We ran PET-OMat-S (machine-learned potential) on Sc4AlN5 (space group I4/m, no. 87) (remark: without LO-TO splitting) and found that its ω_max(Γ) is 584 1/cm. When VO(PO4) (space group P4/n) is calculated with r2SCAN+rVV10, the phonon cut-off frequency ν_max is 1221 1/cm, the highest zone-centre LO frequency is 1221 1/cm, the mean phonon frequency is 510 1/cm, the Debye temperature from the mean lattice vibrational frequency is 978 K, the maximum phonon gap is 288 1/cm and the vibrational zero-point energy is 94.8 meV atom⁻¹. We ran r2SCAN meta-GGA on Ba2CaAlSn2 (space group Ibam, no. 72) and found that its ρλ along the worst axis is 102 ×10⁻¹⁶ Ω m². When ScSe2 (space group C2/m) is calculated with r2SCAN meta-GGA (remark: without LO-TO splitting), the ω_max(Γ) is 275 1/cm. When CdGeAsP (space group I212121, no. 24) is calculated with r2SCAN meta-GGA, the axial strain ε_a (%) at a volume strain of 1% is 0.33, the percent change in lattice parameter b per 1% change in volume is 0.30 and the percentage lattice strain Δc/c at 1% volume dilatation is 0.37. When Ba2ZnRuO6 (space group Fm-3m, no. 225) is calculated with r2SCAN meta-GGA, the wavelength of the dip in R(λ) is 510 nm and the dip reflectance is 21 %. When RhPdZnAl (space group P4mm) is calculated with HISS, the cell volume per atom is 13.5 Å3/atom. When Fe2V2O7 (space group C2/m, no. 12) is calculated with r2SCAN+U, the average on-site force constant of Fe is 123 N/m, the average on-site force constant of V is 668 N/m and the average on-site force constant of O is 223 N/m. When BaSr2Al4 (space group Immm, no. 71) is calculated with r2SCAN meta-GGA, the spectral reflectance R(λ) at 450 nm is 41 %, the spectral reflectance R(λ) at 550 nm is 40 %, the spectral reflectance R(λ) at 633 nm is 45 % and the spectral reflectance R(λ) at 650 nm is 48 %. When the S–S complex (S_N–S_N) in c-BN is calculated with r2SCAN meta-GGA, the lowest energy found at a separation of 3.61 Å relative to the nearest-neighbor pair (charge state +2) is -0.15 eV. When F on O's site in Bi2OS2 (space group P4/nmm) is calculated with HSE06 hybrid DFT (remark: further charges may be stable), the (0/+1) charge transition level above the VBM is 1.28 eV and the (0/+1) charge transition level below the CBM is 0.00 eV. In experiments on BaS (Fm-3m), the density is 4.3 g/cm³ (cubic, 293 K) and the bulk modulus is 55.6 GPa. We ran r2SCAN+rVV10 on rock-salt BaS (space group Fm-3m) and found that its modulus of rigidity is 26.6 GPa, its modulus of elasticity in tension is 67.0 GPa, its Poisson coefficient is 0.26, its density is 4.31 g/cm3, its inverse volume compressibility is 46.7 GPa and its universal elastic anisotropy index is 0.96. We ran r2SCAN meta-GGA on Mg6RhAg5 (space group Immm, no. 71) and found that its formation energy is -0.26 eV atom⁻¹. We ran r2SCAN meta-GGA on MoSi2-type HfPd2 and found that its unscreened intraband plasma energy is 4.82 eV, its minimum Drude plasma frequency over polarization directions is 4.03 eV, its lowest volume plasmon energy E_p is 11.04 eV, its solar absorptivity of the opaque material is 51 %, its visible light transmittance of a 10 nm film is 41 % and its bandwidth of hyperbolic dispersion is 0.00 eV. We ran r2SCAN+U on MgCrP2O7 (space group C2, no. 5) and found that its elastic stiffness constant C11 is 184 GPa, its elastic stiffness constant C12 is 55.0 GPa, its elastic stiffness constant C13 is 82.7 GPa, its elastic stiffness constant C22 is 236 GPa, its elastic stiffness constant C23 is 118 GPa and its elastic stiffness constant C33 is 216 GPa. When Cd3BeSeTe3 (space group R3m) is calculated with HSE06 hybrid DFT, the density is 5.525 g/cm3, the mean nearest-neighbor separation is 2.608 Å, the unit-cell edge length a is 4.395 Å, the c-axis length is 43.55 Å and the mean bond length between the Be site and its 4 nearest neighbours is 2.527 Å. When Mg2Pb2SSe3 (space group P3m1, no. 156) (in the Mg2Hg2SSe3 lattice) is calculated with r2SCAN meta-GGA, the wavenumber of the lowest-lying optical phonon at the Brillouin zone centre (negative if imaginary) is -39.51 1/cm. When Cu(001) on PtCoO2(01−12) is calculated with r2SCAN+rVV10 (remark: this method failed its lab check), the separation work is 2.53 J m-2, the min(W_sep, 2γ_metal) is 2.53 J m-2 and the Young's contact angle is 75 °. We ran HISS on La2Y2Pt2O (space group I4/mmm, no. 139) and found that its calculated band gap is 0.00 eV. When Ga4Bi (space group Imma, no. 74) is calculated with r2SCAN meta-GGA, the unscreened intraband plasma energy is 7.31 eV, the minimum Drude plasma frequency over polarization directions is 5.72 eV, the lowest volume plasmon energy E_p is 13.78 eV, the localised surface plasmon Q factor (−ε_1/ε_2) for 633 nm light is 1.2, the solar absorptivity of the opaque material is 16 % and the visible light transmittance of a 10 nm film is 8 %. When Sr2CaP2 (space group Cmc21, no. 36) is calculated with r2SCAN+rVV10, the rms vibrational amplitude of strontium along a single axis at T = 298 K is 0.115 Å, the rms vibrational amplitude of calcium along a single axis at T = 298 K is 0.102 Å and the rms vibrational amplitude of phosphorus along a single axis at T = 298 K is 0.106 Å. We ran r2SCAN meta-GGA on La3Cu3Ga2 (space group Cmcm, no. 63) and found that its Drude plasma energy ħΩ_p is 2.52 eV, its square root of the mean-square Fermi velocity is 2.35 ×10⁵ m/s, its ρλ is 19.9 ×10⁻¹⁶ Ω m², its ħω_p,min is 2.29 eV, its largest principal value of ω_p is 2.78 eV and its product of resistivity and electron mean free path along the most favourable axis is 16.2 ×10⁻¹⁶ Ω m². We ran r2SCAN+U on La3Al2TiO9 (space group C2/m, no. 12) and found that its maximum spin moment within an atomic sphere is 0.63 Bohr magnetons. We ran r2SCAN with HSE06 band edges on a N atom occupying an O lattice site in BaSr3O4 (space group Cmmm, no. 65) (Wyckoff 4i, x = 0, y = 0.26, z = 0, growth conditions giving the defect its lowest formation energy) and found that its formation energy (charge 0, Fermi level at VBM) is 1.16 eV and its formation energy (charge -1, Fermi level at VBM) is 3.53 eV. Experimentally, TiPdGe (P-62m) has a volume of 15.52 Å³/atom (293 K, diffraction). We ran PET-OMat-S (machine-learned potential) on TiPdGe (space group Pnma, no. 62) and found that its cell volume per atom is 15.8 Å3/atom. Measurements on CuCrO2 (R-3m) find an ordered moment of 2.8 μB (for Cr, give or take 0.2, the largest moment of an elliptical helix, at 5 K, by neutron diffraction, on a single crystal). We ran HSE06 hybrid DFT on CuCrO2 (space group R-3m) and found that its max abs(m) in Cr atomic spheres is 2.47 Bohr magnetons. We ran r2SCAN meta-GGA on Sc3PdZn2 (space group P-3m1) and found that its elastic stiffness constant C11 is 163 GPa, its elastic stiffness constant C12 is 67.7 GPa, its elastic stiffness constant C13 is 52.0 GPa, its elastic stiffness constant C33 is 175 GPa, its elastic stiffness constant C44 is 39.5 GPa and its elastic stiffness constant C14 is 15.5 GPa. When Y8P3S4 (space group C2/m, no. 12) is calculated with r2SCAN meta-GGA, the net magnetization is 0.00 μB per atom. We ran N12 on TaNb2Mo3 (space group I4/mmm, no. 139) (ordering with I4/mmm symmetry, 67% of pairs unlike) and found that its density of states N(E) averaged over approximately E_F ± 0.4 eV is 0.754 states/eV per atom. We ran r2SCAN meta-GGA on SrGe2P2 (space group P42mc, no. 105) and found that its rms vibrational amplitude of strontium along a single axis at T = 298 K is 0.124 Å, its rms vibrational amplitude of germanium along a single axis at T = 298 K is 0.089 Å and its rms vibrational amplitude of phosphorus along a single axis at T = 298 K is 0.101 Å. When the (010) surface of La3Bi2Te (space group Immm) (9.8 Å film) is calculated with DFT-LDA, the WF is 3.54 eV. We ran r2SCAN meta-GGA on μ-Nb6Fe7 (space group R-3m, no. 166) and found that its principal plasma energy ratio ħω_p,mid/ħω_p,max is 1, its flat-surface solar absorptance is 36 %, its visible light transmittance of a film 10 nm thick is 14.3 %, its localised surface plasmon Q factor (−ε_1/ε_2) for 555 nm light is 0.22, its optical reflectance for 555 nm light is 63 % and its difference in %R between polarizations (λ = 555 nm) is 3 points.